DFT results

We ran RPBE on rutile GeO2 (P42/mnm, No. 136) (-3% biaxial strain in the (001) plane, other dimensions held) and found that its mh* (harmonic average over directions) is 1.300 mₑ, its strain energy Es is 21.75 meV atom⁻¹ and its average in-plane normal stress (+ tensile, − compressive) is -12.53 GPa.
We ran DD-RSH-CAM with spin-orbit coupling on K3Ag2Cl5 (Imm2, No. 44) and found that its computed DD-RSH-CAM minimum direct gap minus fundamental gap is 0.00 eV.
We ran r2SCAN on Rb2AgBrF8 (Immm, No. 71) and found that its average volume per atom is 17 A^3/atom.
We ran PBE on RbNa2SbS4 (I-42m) and found that its formation enthalpy is -0.8 eV per atom.
Measurements on Li2PdO2 (Immm) find a volume of 10.41 Å³/atom (diffraction). When Li2PdO2 (Immm) is calculated with PBE, the average volume per atom is 11 A^3/atom.
When a free-standing 2D crystal of graphite (C) (P63/mmc, No. 194) (4 layers) is calculated with rev-vdW-DF2, the cleavage energy Ecl is 0.4 J/m².
We ran LDA on Ge2SSe (Amm2, No. 38) and found that its electron effective mass is 0.27 mₑ.
We ran r2SCAN+rVV10 on LiScTeSe (P3m1, No. 156) and found that its mass per unit volume is 4.25 g cm⁻³, its energy relative to competing phases is 64 meV atom⁻¹ and its crystal binding energy relative to isolated atoms is 4.31 eV per atom.